r²SCAN+U predicts that monoclinic Sr2FeB2O6 [C2/m, no. 12] has a maximum local spin magnetic moment μ_spin within a sphere of 3.48 Bohr magnetons.

r²SCAN+rVV10 gives CsCoScSe3 [Cmcm] a maximum local spin magnetic moment μ_spin within a sphere of 2.23 Bohr magnetons.

r²SCAN gives Sc8NiZn2 [C2/m] a maximum local spin magnetic moment μ_spin within a sphere of 0.56 Bohr magnetons.

r²SCAN predicts that B20 manganese monogermanide has a maximum local spin magnetic moment μ_spin within a sphere of 3.19 Bohr magnetons and a min E(other magnetic orders) − min E(altermagnetic orders) of -82 meV per magnetic atom. Measurements on it find an ordered moment of 1.81 μB (B20, for Mn, neutron powder diffraction).

r²SCAN predicts that monoclinic Mn4P3 [C2/m, no. 12] has a maximum local spin magnetic moment μ_spin within a sphere of 3.23 Bohr magnetons.

r²SCAN gives monoclinic Fe2Y2B2C [C2/m, no. 12] a maximum local spin magnetic moment μ_spin within a sphere of 0.63 Bohr magnetons.

r²SCAN gives tetragonal RuFe2Hf3 [P4/mmm, no. 123] a maximum local spin magnetic moment μ_spin within a sphere of 1.11 Bohr magnetons.

r²SCAN gives Ti2CoPt2CuZn2 [P-4m2] a maximum local spin magnetic moment μ_spin within a sphere of 1.67 Bohr magnetons.

r²SCAN gives cubic Cr3MoN [Pm-3m, no. 221] a maximum local spin magnetic moment μ_spin within a sphere of 1.47 Bohr magnetons.

r²SCAN+U predicts that triclinic CoMg4O5 [P-1, no. 2] has a maximum local spin magnetic moment μ_spin within a sphere of 2.61 Bohr magnetons.

r²SCAN+U gives tetragonal VInCl2F [P4/mmm, no. 123] a maximum local spin magnetic moment μ_spin within a sphere of 2.20 Bohr magnetons.

r²SCAN gives monoclinic CuSeF [P2/m, no. 10] a maximum local spin magnetic moment μ_spin within a sphere of 0.22 Bohr magnetons.

r²SCAN+rVV10 gives monoclinic CrPdTe4 [C2/m, no. 12] a maximum local spin magnetic moment μ_spin within a sphere of 2.99 Bohr magnetons.

r²SCAN predicts that tetragonal Pd6MnV [P4/mmm, no. 123] has a maximum local spin magnetic moment μ_spin within a sphere of 4.26 Bohr magnetons.

r²SCAN+rVV10 predicts that monoclinic Tl5CmS4 [C2/m, no. 12] has a maximum local spin magnetic moment μ_spin within a sphere of 6.68 Bohr magnetons.

r²SCAN+rVV10 gives tetragonal TcRb2Br5Cl [I4mm, no. 107] a maximum local spin magnetic moment μ_spin within a sphere of 2.08 Bohr magnetons.

r²SCAN+U gives RbFe(HPO3)2 [P63mc] a maximum local spin magnetic moment μ_spin within a sphere of 4.10 Bohr magnetons and a min E(other magnetic orders) − min E(altermagnetic orders) of -9.4 meV per magnetic atom.

r²SCAN gives Sr2MnInS5 [Cmc21] a maximum local spin magnetic moment μ_spin within a sphere of 3.83 Bohr magnetons and a min E(other magnetic orders) − min E(altermagnetic orders) of -12 meV per magnetic atom.

r²SCAN+rVV10 gives rhombohedral Pu3BiK3Se8 [R-3m, no. 166] a maximum local spin magnetic moment μ_spin within a sphere of 4.66 Bohr magnetons.

r²SCAN+U predicts that α-manganese oxyhydroxide has a maximum local spin magnetic moment μ_spin within a sphere of 3.31 Bohr magnetons and a min E(other magnetic orders) − min E(altermagnetic orders) of -17 meV per magnetic atom.

r²SCAN+U gives MnGa2TeO8 [Cmmm] a maximum local spin magnetic moment μ_spin within a sphere of 2.61 Bohr magnetons.

r²SCAN gives V6Cr3Mn [P21/m] a maximum local spin magnetic moment μ_spin within a sphere of 2.12 Bohr magnetons.

r²SCAN gives tetragonal Gd2P3N7 [P-421m, no. 113] a maximum local spin magnetic moment μ_spin within a sphere of 6.88 Bohr magnetons, an average spin splitting in the highest 1 eV of occupied states of 0.024 eV, an average spin splitting within 1 eV above the conduction band minimum of 0.007 eV and a min E(other magnetic orders) − min E(altermagnetic orders) of 0.1 meV per magnetic atom.

r²SCAN gives orthorhombic Ru3Cr2V3 [Immm, no. 71] a maximum local spin magnetic moment μ_spin within a sphere of 2.29 Bohr magnetons.